We ran DFT-r2SCAN on NbIrGa (space group P-6m2) and found that its minimum iridium–gallium bond distance d_min is 2.50 Å and its smallest niobium–niobium separation d_min is 2.85 Å. When Ba2AgHfS5 (space group Cmc21) is calculated with r2SCAN+rVV10, the Fermi-level density of states g(EF) in the presence of SOC is 0.29 per eV per atom. We ran DFT-r2SCAN on elpasolite K2NaScF6 and found that its convex hull distance ΔE_hull is 0.0 meV/atom, its atomization energy per atom is 4.79 eV/atom and its D_calc is 2.88 g cm⁻³. When trigonal SrMgZn2Ge2 (space group P-3m1) is calculated with DFT-HSE06, the calculated E_gap is 0.0 eV. We ran DFT-HSE06 on a (11-20) film of MgHfAs2 (about 8 Å thick (on the ordered crystal's own axes), with P for the outermost As) and found that its calculated E_gap is 0.5 eV. We ran DFT-r2SCAN on Ba2Ru2ZnSb4 (space group I4/mmm) and found that its mean atomic volume is 32 Å3/atom. We ran r2SCAN+rVV10 on rhombohedral RbSmS2 (space group R-3m) and found that its electron DOS mass mde is 1.3 m_e, its Nc at 300 K is 3.9e+19 per cm³, its energy of the next conduction band above the lowest one is 2.58 eV, its hole effective mass mp* is 0.90 m_e, its hole density-of-states effective mass is 1.8 m_e and its NV (300 K) is 6e+19 per cm³. When wüstite (FeO) is calculated with r2SCAN+D3 (remark: in its own antiferromagnetic order), the magnetization M is 0.0 μB/atom. We ran DFT-HSE06 on monoclinic NiSn2F6 (space group C2/c) and found that its max. abs. magnetic moment per Ni atom (within atomic spheres) is 1.76 Bohr magnetons. We ran DFT-r2SCAN on Sc4O4TeS2 (space group Amm2) and found that its D_calc is 4.29 g cm⁻³, its ΔE vs. competing phases is 197 meV/atom and its atomization energy per atom is 6.08 eV/atom. We ran r2SCAN+rVV10 with HSE06 band edges on a missing Cl atom in cubic Rb2PtCl6 (space group Fm-3m) and found that its 300 K emission peak width (FWHM) for capture of a CBM electron by the +1 charge state is 0.46 eV. We ran DFT-HSE06 on ThSn2O4 (space group I4/mmm) and found that its calculated E_gap is 2.0 eV. When Ce2Sc2Si2O (space group I4/mmm) is calculated with DFT-r2SCAN, the EFG tensor eigenvalue Vzz for O is 1.83 ×10²¹ V/m², the oxygen electric field gradient (EFG) asymmetry parameter is 0.00, the O quadrupolar coupling constant CQ (absolute value) is 1.13 MHz and the highest nuclear quadrupole resonance frequency of oxygen is 0.340 MHz. We ran PBEsol ΔSCF, scaled to measurement on hexagonal BaHfSi3O9 (space group P-6c2) and found that its est. first 4f-to-5d transition energy of Ce(III) in absorption is 3.77 eV. When rhombohedral Ti8C4ON3 (space group R-3m) is calculated with DFT-r2SCAN, the reflection dip wavelength λ_dip is 550 nm and the reflectance at the dip is 29 %. We ran r2SCAN+rVV10 on hexagonal Tm(0001) on top of trigonal Sm2O2Se(01-11) and found that its minimum interfacial distance is 2.14 Å and its interface dipole potential step ΔV is 0.77 eV. We ran DFT-r2SCAN on trigonal La4Y2O9 (space group P3m1) and found that its formation energy from the elements is -3.7 eV/atom. When a complex of Hf replacing In and a missing In atom in cubic In2O3 is calculated with DFT-r2SCAN, the metastable (0/-) charge transition level above the VBM is 1.02 eV and the metastable (-/2-) charge transition level above the VBM is 0.83 eV. When orthorhombic Y4SnTe3 (space group Cmmm) is calculated with r2SCAN+rVV10, the Bader partial charge averaged over Y sites is 1.67 e, the Bader partial charge averaged over Sn sites is -2.06 e and the Bader partial charge averaged over Te sites is -1.53 e. When monoclinic B4C (space group Cm) is calculated with DFT-r2SCAN, the formation energy from the elements is -0.1 eV/atom. In the lab, B4C (R-3m) shows a formation enthalpy of -17.1 kcal/mol (298 K). We ran r2SCAN+rVV10 on triclinic C9H10N2O4 (space group P-1) and found that its mh* at 2° from [11−1] is 3.4 m_e and its effective hole mass along a direction 14° from the a axis is 17 m_e. We ran DFT-r2SCAN on orthorhombic Cu2AuZn3 (space group Cmmm) (remark: metallic, and in good metals electrons carry most of the heat) and found that its ratio of bulk to shear moduli (K/G) is 3.71, its longitudinal speed of sound is 4.15 km/s, its vt is 1.85 km/s, its Debye velocity is 2.08 km/s, its ΘD is 260 K and its minimum lattice thermal conductivity is 0.77 W m-1 K-1. When hexagonal LiAcBi (space group P-6m2) is calculated with r2SCAN+rVV10, the G is 34 GPa and the E-modulus is 82 GPa. We ran r2SCAN+U on monoclinic BaCoSbO5 (space group C2/c) and found that its minimum cobalt–oxygen bond distance d_min is 1.87 Å, its minimum antimony–oxygen bond distance d_min is 1.96 Å and its minimum barium–oxygen bond distance d_min is 2.61 Å.